Sr4CaH10 (space group R-3m); DFT (r2SCAN); me* (DOS): 1.2 m_0; 300 K effective density of conduction-band states NC: 3.4e+19 per cm³; energy distance from the lowest conduction band to the next: 0.38 eV; hole effective mass mh*: 0.40 m_0; mh* (DOS): 0.39 m_0; effective density of states for holes at T = 300 K: 6.1e+18 per cm³
film of hexagonal cadmium sulfide (10-10) on Ca5P3O12F(11-20); r²SCAN+rVV10; work of separation W_sep: 0.778 J m⁻²; shortest interfacial contact distance: 2.23 angstrom; interface dipole: 1.49 eV
Ga2Mg4Ca (space group P42/mnm, tetragonal); DFT (r2SCAN); spectral extent of optical hyperbolicity: 0.00 eV; absorptive part ε2 of the interband dielectric function averaged from 800 to 2500 nm: 53
RhRu2LaB2 (space group Pmma, orthorhombic); DFT (r2SCAN); shear modulus of elasticity: 107 GPa; Young's modulus E: 276 GPa
Ni3Cu3Pt2Co4 (space group Pmm2, orthorhombic), 1 + 1 superlattice; DFT-LDA (remark: doubtful: it includes the strain energy of another functional's geometry); ΔHf: 0.08 eV per atom
HgO2 (mercury peroxide) (space group C2/m, monoclinic); hybrid DFT (HSE06); calculated band gap: 1.87 eV
Zr2TiAuN (space group P4/mmm); DFT (r2SCAN); N 2p orbital occupancy per atom: 4.1; occupied N 2p band center relative to the Fermi level: -5.20 eV
film of tungsten mononitride (0001) on Pd2B(101); r²SCAN+rVV10; work of separation W_sep: 5.24 J m⁻²; shortest interfacial contact distance: 2.25 angstrom; work function of WN minus that of Pd2B: 0.04 eV
Ag3BO3 (silver orthoborate) (space group R-3c, rhombohedral), germanium replacing boron; r²SCAN with HSE06 band edges; zero-phonon line for electron capture in charge state +1: 1.16 eV; reorganisation energy λ for electron capture by a centre of charge +1: 0.40 eV; average phonon energy for electron capture in charge state +1: 50 meV; lower bound on the HR factor for electron capture at charge +1: 7.9; classical barrier for nonradiative electron capture in the +1 charge state: 0.37 eV; emission peak energy for radiative electron capture in charge state +1: 0.76 eV
ThCe2O6 (space group Immm, orthorhombic); DFT (r2SCAN); shear modulus of elasticity: 82 GPa; Young's modulus E: 215 GPa
Ga2AgNaTe4 (space group I-4, tetragonal), -2.25% biaxial strain in the (001) plane; DFT (r2SCAN); E_strained − E_unstrained: 3.208 meV/atom; average of the two in-plane principal stresses (tension taken as positive): -0.724 GPa
HfCo2Si2 (space group I4/mmm, tetragonal), +1.5% biaxial strain in the (100) plane; DFT (PBEsol); lowest Γ-point phonon frequency excluding acoustic modes (imaginary reported as negative): 138.0 cm^-1
CrTlS2 (space group R3m, rhombohedral); PBEsol+DMFT at 600 K with a fixed double counting; DMFT magnetic-ion character of the band-edge states (lesser of the two edge values, 0 if there is no gap or a broad band defines it): 19 %
AlCr2V2 (space group R-3m, rhombohedral); DFT (r2SCAN); 400–700 nm absorption cross section per volume of a sphere in water in the small-particle limit: 8.0 μm²/μm³; 700–1350 nm absorption cross section per volume of a sphere in water in the small-particle limit: 5.1 μm²/μm³
ordered Y2Mg0.5Zn0.5Ag (space group R-3m, rhombohedral); DFT (r2SCAN); intraband plasma frequency: 3.78 eV; Fermi-surface rms average of vF: 4.02 ×10⁵ m/s; ρ0λ product: 14.6 ×10⁻¹⁶ Ω m²; smallest principal plasma frequency: 3.73 eV; highest plasma frequency ωp in any direction: 3.89 eV; resistivity–mean free path product along the best axis: 14.3 ×10⁻¹⁶ Ω m²
InIrLi2 (space group F-43m, cubic); r²SCAN with spin–orbit coupling (remark: The undoped crystal's own electrons and holes change the coefficient by 10 μV/K or more up to 10²¹ per cm³ at 300 K, up to 10²¹ at 600 K and up to 10²¹ at 900 K, and the second set's often at heavier doping and lower temperature too. Those values, of which some even have their sign reversed, hang on the overlap, and on giving electrons and holes the same relaxation time. HSE06 gives these bands no gap); undoped electrical conductivity over relaxation time at 300 K: 690 ×10¹⁸ per Ω m s; undoped electrical conductivity over relaxation time at 600 K: 680 ×10¹⁸ per Ω m s; undoped electrical conductivity over relaxation time at 900 K: 680 ×10¹⁸ per Ω m s
Sc4O3N (space group Pm-3m, cubic); DFT (r2SCAN); absorptive part ε2 of the interband dielectric function averaged from 800 to 2500 nm: 6.4
K2Ca2(CO3)3 (space group R3); DFT (r2SCAN); atomic volume: 13.2 Å^3/atom [experimental value: volume = 13.15 Å³/atom (293 K, diffraction)]
CuMoTi2 (space group P4/mmm, tetragonal); DFT (r2SCAN); shear modulus of elasticity: 39 GPa; Young's modulus E: 107 GPa
a-O0.6364La0.1818Hf0.1818, tungsten replacing hafnium, mean over sites; hybrid DFT (HSE06) (remark: this method missed its lab check; a learned potential made the glass); vertical trap level above the valence band edge for q = +2 → +1: 4.18 eV; vertical CTL (+2 → +1) depth from the CBM: 1.15 eV; vertical trap level above the valence band edge for q = +1 → +2: 1.92 eV; vertical CTL (+1 → +2) depth from the CBM: 3.41 eV; vertical trap level above the valence band edge for q = +1 → 0: 4.73 eV; vertical CTL (+1 → 0) depth from the CBM: 0.60 eV
In3Sc2YSe6 (space group C2/m, monoclinic), hydrogen at an interstitial site, in the growth that favours it most; r²SCAN+rVV10 with HSE06 band edges; midgap formation energy: 1.23 eV
Sn2SF2 (space group C2/m, monoclinic); r²SCAN+rVV10; ΔE(VB1–VB2): 0.87 eV
IrNpPbO6 (space group P-31c, trigonal); DFT (r2SCAN); ΔHf: -1.88 eV per atom
RhGa on O-terminated diamond(111); DFT (r2SCAN); interfacial energy γ: -3.08 J m⁻²